Calculated properties

Ca₂RuIrSn₄ (Amm2) by DFT (r2SCAN) → distance to the convex hull 4 meV/atom, energy of cohesion 4.36 eV/atom, electronic density of states at the Fermi level N(EF) 0.44 per eV per atom, unrenormalized Sommerfeld coefficient γ0 8.40 mJ/(mol K²), D_calc 7.90 g/cm3, DFT+SOC formation energy -0.528 eV/atom
MgAuSb (F-43m) by DFT (PBEsol) → average linear thermal expansion coefficient at 300 K 14.08 10⁻⁶/K, Gruneisen gamma at 300 K 1.893, Cp at 300 K 73.92 J/(mol K), entropy S at T = 298.15 K 118.83 J/(mol K)
cobalt (Co) (R3̄m) by PBEsol+DMFT → Sommerfeld coefficient 12.94 mJ/(mol K²); vs measured: Co (P63/mmc): Sommerfeld coefficient 4.38 mJ/(mol K²) (from the low-temperature heat capacity)
La₂MgCu₂ (P4/mbm) by DFT (r2SCAN) → distance to the convex hull 0.0 meV/atom, energy of cohesion 3.65 eV/atom, electronic density of states at the Fermi level N(EF) 0.92 per eV per atom, unrenormalized Sommerfeld coefficient γ0 10.90 mJ/(mol K²), D_calc 5.78 g/cm3
EuFe4Al8 (I4/mmm) by DFT (r2SCAN) → distance to the convex hull 0.0 meV/atom, energy of cohesion 4.13 eV/atom, electronic density of states at the Fermi level N(EF) 0.57 per eV per atom, unrenormalized Sommerfeld coefficient γ0 17.6 mJ/(mol K²), D_calc 5.06 g/cm3
Sc₃Ir₃Ge₂Si (P6̄2m) by DFT (r2SCAN) → distance to the convex hull 0.0 meV/atom, energy of cohesion 6.22 eV/atom, electronic density of states at the Fermi level N(EF) 0.25 per eV per atom, unrenormalized Sommerfeld coefficient γ0 5.31 mJ/(mol K²), D_calc 10.17 g/cm3, DFT+SOC formation energy -1.115 eV/atom
La₂AuIn (P4/mmm) by DFT (r2SCAN) → distance to the convex hull 46 meV/atom, energy of cohesion 4.16 eV/atom, electronic density of states at the Fermi level N(EF) 0.78 per eV per atom, unrenormalized Sommerfeld coefficient γ0 7.40 mJ/(mol K²), D_calc 8.48 g/cm3, DFT+SOC formation energy -0.744 eV/atom
Sr₅Ir₂Ga₅ (C2/m) by DFT (r2SCAN) → distance to the convex hull 109 meV/atom, energy of cohesion 3.57 eV/atom, electronic density of states at the Fermi level N(EF) 0.70 per eV per atom, unrenormalized Sommerfeld coefficient γ0 19.9 mJ/(mol K²), D_calc 5.86 g/cm3, DFT+SOC formation energy -0.443 eV/atom
MgPd2Sn2 (Pmmn) by DFT (r2SCAN) → distance to the convex hull 0.0 meV/atom, energy of cohesion 3.84 eV/atom, electronic density of states at the Fermi level N(EF) 0.29 per eV per atom, unrenormalized Sommerfeld coefficient γ0 3.40 mJ/(mol K²), D_calc 8.01 g/cm3, DFT+SOC formation energy -0.549 eV/atom
Eu₂IrGa₃ (P6₃/mmc) by DFT (r2SCAN) → distance to the convex hull 0.0 meV/atom, energy of cohesion 4.03 eV/atom, electronic density of states at the Fermi level N(EF) 0.81 per eV per atom, unrenormalized Sommerfeld coefficient γ0 11.52 mJ/(mol K²), D_calc 9.85 g/cm3, DFT+SOC formation energy -0.702 eV/atom
TaMo₃ (Immm) by PBEsol+DMFT → Sommerfeld coefficient 4.684 mJ/(mol K²)
NiCu₃ (P6̄m2) by PBEsol+DMFT → Sommerfeld coefficient 7.876 mJ/(mol K²)
Mg₄AgAl (I422) by DFT (r2SCAN) → distance to the convex hull 31 meV/atom, energy of cohesion 2.28 eV/atom, electronic density of states at the Fermi level N(EF) 0.38 per eV per atom, unrenormalized Sommerfeld coefficient γ0 5.28 mJ/(mol K²), D_calc 3.12 g/cm3
Sc₂RuSi₂ (C2/m) by DFT (r2SCAN) → constant-volume heat capacity at 50 K 16.5 J/(mol K), constant-volume heat capacity at 100 K 55.5 J/(mol K), constant-volume heat capacity at 200 K 96.5 J/(mol K), constant-volume heat capacity at 298 K 110.5 J/(mol K), constant-volume heat capacity at 600 K 121.0 J/(mol K), constant-volume heat capacity at 1000 K 123.5 J/(mol K)
MgFe₆As₄ (P6̄m2) by PBEsol+DMFT → Sommerfeld coefficient 50.25 mJ/(mol K²)
rhombohedral beta-CuCNS by PET-OMAD-S (machine-learned potential) → entropy S at T = 298.15 K 103.40 J/(mol K)
Nd₃Pt₄ (R3̄) by DFT (r2SCAN) (remark: 4f levels left out) → distance to the convex hull 11 meV/atom, electronic density of states at the Fermi level N(EF) 0.43 per eV per atom, unrenormalized Sommerfeld coefficient γ0 7.07 mJ/(mol K²), D_calc 12.9 g/cm3, DFT+SOC formation energy -1.166 eV/atom
Hf₂VC₃ (I4/mmm) by PBEsol+DMFT → Sommerfeld coefficient 6.216 mJ/(mol K²)
cristobalite-type boron phosphate (BPO4), P = 8 GPa by PET-OMAD-S (machine-learned potential) → lowest q = 0 optical phonon frequency ν_opt (minus sign if imaginary) 263.9 cm^-1, average linear thermal expansion coefficient at 300 K 2.767 10⁻⁶/K, Gruneisen gamma at 300 K 0.308, Cp at 300 K 77.22 J/(mol K), entropy S at T = 298.15 K 59.754 J/(mol K); vs measured: BPO4 (I-4) at ambient pressure: linear thermal expansion coefficient 9 10⁻⁶/K (298 to 1273 K)
YNiSiN (P4/nmm), (100) surface, 3.6 Å film by PBEsol+DMFT → Sommerfeld coefficient 3.996 mJ/(mol K²)
Ca3TeO6 (R-3) by DFT (r2SCAN) → constant-volume heat capacity at 50 K 19 J/(mol K), constant-volume heat capacity at 100 K 71 J/(mol K), constant-volume heat capacity at 200 K 151 J/(mol K), constant-volume heat capacity at 298 K 192 J/(mol K), constant-volume heat capacity at 600 K 232 J/(mol K), constant-volume heat capacity at 1000 K 243 J/(mol K)
tetragonal SrCuO₂, under uniaxial strain of +1.5% in the [100] direction by PBEsol+DMFT → Sommerfeld coefficient 2.684 mJ/(mol K²)
Cu3Pt2Ni (P3m1) by PBEsol+DMFT → Sommerfeld coefficient 20.892 mJ/(mol K²)
ZrVSi (P4/nmm) by DFT (r2SCAN) → constant-volume heat capacity at 50 K 8.1 J/(mol K), constant-volume heat capacity at 100 K 30.6 J/(mol K), constant-volume heat capacity at 200 K 56.4 J/(mol K), constant-volume heat capacity at 298 K 65.4 J/(mol K), constant-volume heat capacity at 600 K 72.3 J/(mol K), constant-volume heat capacity at 1000 K 73.8 J/(mol K)
CsCo2P2 (I4/mmm), +1.6% uniaxial strain along [001] by PBEsol+DMFT → Sommerfeld coefficient 6.525 mJ/(mol K²)
Ti₂Pt₆CuAg₃ (Cm) by PBEsol+DMFT → Sommerfeld coefficient 13.73 mJ/(mol K²)
CoNi₂ (I4/mmm), (001)-plane biaxial strain: -1% by PBEsol+DMFT → Sommerfeld coefficient 70.20 mJ/(mol K²)
La₅Zn₂Bi (I4/mcm) by DFT (r2SCAN) → distance to the convex hull 20 meV/atom, energy of cohesion 3.61 eV/atom, electronic density of states at the Fermi level N(EF) 0.75 per eV per atom, unrenormalized Sommerfeld coefficient γ0 14.24 mJ/(mol K²), D_calc 6.82 g/cm3, DFT+SOC formation energy -0.489 eV/atom
Ti4V4Fe15Si9 (F-43m) by r2SCAN, harmonic, at constant volume → harmonic vibrational heat capacity at 298 K calculated with r2SCAN 694 J/(mol K)
Ga₃Se₄ (Pnnm) by PET-MAD, harmonic, at constant volume, on a structure that the potential relaxed and DFT didn't → harmonic vibrational heat capacity at T = 298 K using a machine-learning force field (MLFF) 164.5 J/(mol K)
TiF (R-3m) by PBEsol+DMFT → Sommerfeld coefficient 1.634 mJ/(mol K²)
TaNi₅ (F4̄3m) by DFT (r2SCAN) → distance to the convex hull 20 meV/atom, energy of cohesion 5.41 eV/atom, electronic density of states at the Fermi level N(EF) 0.68 per eV per atom, unrenormalized Sommerfeld coefficient γ0 9.66 mJ/(mol K²), D_calc 11.37 g/cm3, DFT+SOC formation energy -0.208 eV/atom